Simulation summary

PBEsol predicts that ZnMn2W (space group Fm-3m) has a volume per atom of 12 A^3/atom. LDA gives Ti5Te4 (space group I4/m) a volume per atom of 20 A^3/atom. When it is measured, the volume is 21.65 Å³/atom (diffraction). r2SCAN predicts that Lu12MnTa3O28 (space group C2) has a volume per atom of 13 A^3/atom. r2SCAN predicts that YMnC2 (space group Cmcm) (spins up-up-down-down) (remark: doubtful) has a volume per atom of 12 A^3/atom. r2SCAN gives MgNi2Si2 (space group Cmcm) a volume per atom of 14 A^3/atom. HSE06+D3 gives C2H8BrN (space group C2/m) a volume per atom of 10 A^3/atom. r2SCAN predicts that Ga4LaCa (space group Immm) has a volume per atom of 24 A^3/atom. r2SCAN predicts that Bi2HgAgSr2 (space group P3m1) (-0.75% (0001) biaxial strain) has a volume per atom of 32 A^3/atom. r2SCAN predicts that YPd5Au2 (space group I4/mmm) has a volume per atom of 17 A^3/atom. r2SCAN predicts that MnPt3O6 (space group Cmmm) has a volume per atom of 11 A^3/atom. PBEsol predicts that Ga2Rh3Sr (space group P6/mmm) has a volume per atom of 17 A^3/atom. HSE06 gives MoNi2Zn (space group P4/mmm) a volume per atom of 12 A^3/atom. r2SCAN predicts that MgRuF6 (space group R-3) has a volume per atom of 13 A^3/atom. r²SCAN+rVV10 predicts that AlMnO3 (space group R-3) (remark: not the ground state) has a volume per atom of 9 A^3/atom. r²SCAN+rVV10 predicts that Fe2La5Te2 (space group Cmce) has a volume per atom of 30 A^3/atom. r2SCAN gives CdLi3Na3Cl8 (space group R-3m) a volume per atom of 21 A^3/atom.